Calculated properties

Task: estimate the DFT-PBEsol result for rock-salt HfC (No. 225) (+1.5% shear strain between [001] and [110]).
Answer: lowest optical phonon at the zone centre (negative if imaginary) 445.6 cm⁻¹, electron-phonon coupling constant λ 0.178 and electrons' mean free path at 300 K 23.98 nm

In experiments on LiErO2 (I41/amd), the volume is 12.53 Å³/atom (diffraction).
Q: What does DFT-r2SCAN give for α-LiErO₂?
A: The volume is 12 Å³ per atom.

Q: What does r²SCAN+rVV10 give for Ba₃PtS₅ (No. 193)?
A: The density is 5.56 g/cm³, the energy above competing phases is 131 meV/atom and the cohesive energy is 4.78 eV/atom.

Q: What does HSE06@PBE give for an atomically thin sheet of Pt₃Se₄S₂?
A: The electron affinity is 4.3 eV.

Task: estimate the DFT-PBE result for BaAl₂ (No. 141).
Answer: volume 31 Å³ per atom

Measurements on unstrained CdTe (F-43m) find a highest zone-centre phonon of 141 cm⁻¹ (Raman scattering).
Task: estimate the DFT-PBEsol result for zinc-blende CdTe (F-43m) (-1% biaxial strain in the (001) plane) (remark: without LO-TO splitting).
Answer: highest zone-center phonon 145 cm⁻¹

Task: estimate the WC result for MgHgS₂ (No. 115) (-1% biaxial strain in the (001) plane).
Answer: calculated band gap 1.0 eV

Task: estimate the DFT-PBE result for La₂CoCrO₆ (No. 14).
Answer: density 6.92 g/cm³, energy above competing phases 37 meV/atom and cohesive energy 6.13 eV/atom

Q: What does r²SCAN+rVV10 give for ZrSe₃ (No. 11)?
A: The barrier to sliding is 2.55 meV/Å² and the barrier to sliding, at the harder gap if there are two is 2.55 meV/Å².

Q: What does DFT-PBEsol give for HfTi3N4 (P4/mmm)?
A: The phonon-limited resistivity at 300 K is 21 μΩ cm.

Task: estimate the DFT-PBE result for the (100) surface of rutile CrO₂ (No. 136) (11.0 Å film).
Answer: density of states within about 0.2 eV of the Fermi level 0.337 states/eV per atom, spin polarisation near the Fermi level 100 % and largest spin moment on one atom 2.182 μB

Task: estimate the PBEsol+DMFT at 600 K with a fixed double counting result for CsCo2Te2 (Cmmm) (double counting: fixed, kelvin: 600).
Answer: magnetic ions' share of the states at the poorer edge of the gap by DMFT, taken as 0 if there is no gap or a wide band sets it 0.0 % and mean lasting moment of the Co atoms by DMFT 1.4 μB

Task: estimate the DFT-PBEsol result for ScAlN₂ (No. 123) (-1.5% uniaxial strain along [110]).
Answer: volume 10 Å³ per atom

Task: estimate the r²SCAN+rVV10 result for AgScS₂ (No. 227) (remark: without LO-TO splitting).
Answer: highest zone-center phonon 314 cm⁻¹

Task: estimate the DFT-r2SCAN result for V₃C (No. 82).
Answer: magnetic moment 0.0 μB per atom

Task: estimate the r²SCAN+rVV10 result for Pb5Hg2Br10 (Amm2).
Answer: magnetic moment 0.0 μB per atom

Q: What does DFT-PBEsol give for Si₂GeSn (No. 115) (-1.5% biaxial strain in the (001) plane)?
A: The bulk modulus is 76 GPa.

Task: estimate the DFT-r2SCAN result for K3Sc2Sb3 (C2/m).
Answer: density 3.56 g/cm³ and cohesive energy 3.01 eV/atom

In the lab, C (diamond, Fd-3m) shows a thermal conductivity of 2100 W/(m K) (298 K, CVD-grown). In the lab, unstrained C (diamond, Fd-3m) shows a thermal conductivity of 2000 W/(m K) (293 K) and a thermal conductivity of 2100 W/(m K) (typical value).
Q: What does DFT-PBEsol give for diamond (C) (+1.6% biaxial strain in the (001) plane)?
A: The lowest optical phonon at the zone centre (negative if imaginary) is 1265 cm⁻¹, the mean lattice thermal conductivity at 300 K is 2058 W/(m K), the lattice thermal conductivity across the c axis at 300 K is 2057 W/(m K), the lattice thermal conductivity along the c axis at 300 K is 2062 W/(m K) and the mean lattice thermal conductivity at 300 K with a single isotope of each element is 2882 W/(m K).

Q: What does VASP (PBE+U) give for Ca in 600 nm of Ga19In17N36, doped to 1e17 cm⁻³?
A: The level above the valence edge is 0.4879 eV and the solar efficiency is 19.3 %.

Task: estimate the DFT-r2SCAN result for YHfFe₄ (No. 216).
Answer: largest atomic moment 2.53 μB, magnetisation 0.88 T, size of the spin polarisation at Fermi level 0.0 % and lead of parallel spins over the best other order 126 meV per magnetic atom

Task: estimate the DFT-r2SCAN result for Zr2NiGa3 (P63/mmc).
Answer: density 7.73 g/cm³, cohesive energy 4.70 eV/atom and states at Fermi level 0.536 per eV per atom

Experiment gives CdSe (P63mc) a formation enthalpy of -143 kJ/mol, or -0.741 eV/atom (298 K, experimental value quoted from handbooks).
Q: What does PET-MAD-S 1.6 (machine-learned potential) give for CdSe (No. 194)?
A: The formation energy is -0.6 eV per atom.

Task: estimate the DFT-PBE result for an atomically thin sheet of MoSeTe (No. 186) (3 layers) (remark: doubtful).
Answer: surface electron affinity 5.3 eV

Q: What does DFT-PBE give for Na₂BrCl (No. 166)?
A: The calculated least direct gap is 4.16 eV.

Task: estimate the DFT-r2SCAN result for LaMnGe₂ (No. 63).
Answer: density 6.62 g/cm³, energy above competing phases 14 meV/atom, cohesive energy 4.41 eV/atom and states at Fermi level 0.37 per eV per atom

Q: What does r²SCAN+U give for MgMnF4 (I41md)?
A: The largest altermagnetic splitting is 0.25 eV, the mean altermagnetic splitting is 0.060 eV and the lead of the best altermagnetic order over the best other is 4.4 meV per magnetic atom.

Task: estimate the DFT-r2SCAN result for MoFe₆Al (No. 123).
Answer: density 7.68 g/cm³, energy above competing phases 113 meV/atom, cohesive energy 4.65 eV/atom and states at Fermi level 0.73 per eV per atom

In experiments on GaSb (F-43m), the refractive index is 3.82 (at the band-gap energy).
Q: What does HSE06+D3, of the electrons alone, at long wavelengths give for 2H-GaSb?
A: The birefringence is 0.081 and the refractive index is 3.524.

Task: estimate the DFT-r2SCAN result for Ca2ScAsO6 (R-3).
Answer: density 4.38 g/cm³, energy above competing phases 46 meV/atom and cohesive energy 5.68 eV/atom

Q: What does DFT-r2SCAN give for ZnThN₂ (No. 63)?
A: The calculated band gap is 0.6 eV.

Task: estimate the DFT-HSE06 result for Na₂CdS₂ (No. 164).
Answer: calculated least direct gap 2.55 eV